Task: estimate the r²SCAN result for Ga2AlN2Sb in P3m1.
Answer: lowest optical phonon at the zone centre (negative if imaginary) 42.04 cm⁻¹

Q: What does r²SCAN give for the niobium selenide Nb3Se4 in P63/m?
A: The zero point swelling is 0.35 % of volume, the volume at 300 K is 22.23 Å³/atom, the density at 300 K is 6.35 g/cm³, the static bulk modulus is 74 GPa, the bulk modulus at 0 K is 73 GPa and the bulk modulus at 300 K is 71 GPa.
As measured, Nb3Se4 (P63/m) has a volume of 21.48 Å³/atom (diffraction).

Task: estimate the GGA-PBEsol result for intermetallic LaZn2GaAl in Imm2.
Answer: formation energy -0.5 eV/atom

Task: estimate the r2SCAN + spin-orbit coupling result for BaAl2TeO6 in C2/c.
Answer: r2SCAN gap with the coupling 3.72 eV